r2SCAN predicts that the (0 0 1) facet of SnRuS (P2₁/c) (terminated by Sn over S) has a tensile surface stress averaged over directions of -0.3 N/m.
r2SCAN+rVV10 gives AuBi2Se (R-3m) a formation energy of -0.10 eV per atom.
GFN1-xTB (tight binding) gives B₅AlN₄P₂ (R3) a volume of 9.2 Å³ per atom.
r2SCAN+U predicts that Ca2Co3O8 (P-1) has a net magnetic moment of 0.08 μB per atom.
PBE predicts that B2 CoAl (Pm-3m) has a lattice constant a of 2.853 Å. When CoAl (Pm-3m) is measured, a = 2.86 Å.
r2SCAN with HSE06 band edges gives a magnesium substitutional on thulium (Mg_Tm) in Tm₆UO₁₂ (R3̄) a zero phonon line (electron capture at charge 0) of 2.49 eV, a relaxation energy (electron capture at charge 0) of 1.25 eV, a mean phonon energy (electron capture at charge 0) of 50 meV, a lower bound on the Huang Rhys factor (electron capture at charge 0) of 24.9, a classical barrier to nonradiative capture (electron capture at charge 0) of 0.31 eV and an emission peak if radiative (electron capture at charge 0) of 1.24 eV.
r2SCAN+rVV10 gives Ca₂Bi (I4/mmm) a mean electron effective mass of 0.78 electron masses.
HSE06 with r2SCAN's spin-orbit shift predicts that a ZrNBr/phosphorene van der Waals heterostructure has a calculated lower sheet's gap of 1.554 eV and a calculated upper sheet's gap of 2.579 eV.
r2SCAN gives Na5P3O10 (C2/c) a mean electron effective mass of 0.52 electron masses.
HSE06 predicts that an antimony substitutional on selenium (Sb_Se) in Rb₂Se₂ (P6̄2m) (Wyckoff position 4h (1/3, 2/3, 0.2)) has a transition level above valence band (+1/0) of 0.81 eV, a transition level below conduction band (+1/0) of 1.07 eV, a transition level above valence band (0/-1) of 1.71 eV and a transition level below conduction band (0/-1) of 0.16 eV.
HSE06 gives Fr2OsF6 (P-3m1) a calculated band gap of 2.33 eV.
r2SCAN gives MoCoRh₂ (Cmcm) a net magnetic moment of 0.00 μB per atom.